Computed values

[BLYP] perovskite KCoF3 [Pm-3m]: Co spin magnetic moment ms = 2.50 μ_B; vs lab value: ordered moment = 3.33 μB (powder, for Co, neutron diffraction)